Q: What does PBEsol, quasi-harmonic to first order, at constant pressure give for double perovskite Ba2DyTaO6 (I4/m, #87)?
A: The heat capacity at constant pressure at 300 K by PBEsol is 213 J/(mol K).

Q: What does PET-MAD, harmonic (on a structure that the potential relaxed and DFT didn't) give for Li8Hg3S6 (C2)?
A: The ratio of the lowest phonon gap's upper edge to its lower (1 if there is no gap) by a learned potential is 1, the zero-point energy by a learned potential is 45.7 meV per atom, the vibrational entropy at 298 K by a learned potential is 481 J/(mol K) and the harmonic heat capacity at 298 K by a learned potential is 369 J/(mol K).

Q: What does PET-OMAD-S (machine-learned potential) give for C54-titanium disilicide (TiSi2) (pressurized to 12 GPa)?
A: The lowest optical phonon at the zone centre (negative if imaginary) is 170.6 cm⁻¹, the mean linear thermal expansion coefficient at 300 K is 8.030 10⁻⁶/K, the mean Grüneisen parameter at 300 K is 1.700, the heat capacity at constant pressure at 300 K is 62.94 J/(mol K) and the entropy at 298.15 K is 55.65 J/(mol K).
Measurements on TiSi2 (Fddd) at ambient pressure find a linear thermal expansion coefficient of 10 10⁻⁶/K and a heat capacity of 65.5 J/(mol K) (298.15 K). Measurements on TiSi2 (orthorhombic, Fddd) at ambient pressure find a standard entropy of 61.1 J/(mol K) (298 K).

Task: estimate the PET-OMAD, quasi-harmonic to first order, at constant pressure (on a structure that the potential relaxed and DFT didn't) result for the hafnium titanium oxide HfTi2O3 (P-62m, #189).
Answer: heat capacity at constant pressure at 300 K by a learned potential 117.0 J/(mol K)

Task: estimate the PET-OMAD-S (machine-learned potential) result for titanium trialuminide (TiAl3) (Cmmm, #65).
Answer: lowest optical phonon at the zone centre (negative if imaginary) 137.2 cm⁻¹, mean linear thermal expansion coefficient at 300 K 9.601 10⁻⁶/K, mean Grüneisen parameter at 300 K 1.232, heat capacity at constant pressure at 300 K 89.48 J/(mol K) and entropy at 298.15 K 94.20 J/(mol K)
In experiments on TiAl3 (I4/mmm), the linear thermal expansion coefficient is 13.5 10⁻⁶/K. In experiments on TiAl3 (γ, I4/mmm), the standard entropy is 94.6 J/(mol K) (298 K). In experiments on TiAl3 (I4/mmm), the heat capacity is 90.48 J/(mol K) (powder, 298.15 K, adiabatic calorimetry).

Task: estimate the DFT-PBE result for the hafnium titanium boride HfTi2B6 (R-3m, #166).
Answer: mean linear thermal expansion coefficient at 300 K 5.028 10⁻⁶/K, mean Grüneisen parameter at 300 K 1.335, heat capacity at constant pressure at 300 K 138.60 J/(mol K) and entropy at 298.15 K 100.08 J/(mol K)

Q: What does PET-OMAD, quasi-harmonic to first order, at constant pressure (on a structure that the potential relaxed and DFT didn't) give for TcSiP (C2/m, #12)?
A: The heat capacity at constant pressure at 300 K by a learned potential is 64.8 J/(mol K).

Q: What does DFT-PBEsol give for CaPb3 (Pm-3m)?
A: The lowest optical phonon at the zone centre (negative if imaginary) is 43.50 cm⁻¹, the mean linear thermal expansion coefficient at 300 K is 20.93 10⁻⁶/K, the mean Grüneisen parameter at 300 K is 1.914, the heat capacity at constant pressure at 300 K is 102.96 J/(mol K) and the entropy at 298.15 K is 209.04 J/(mol K).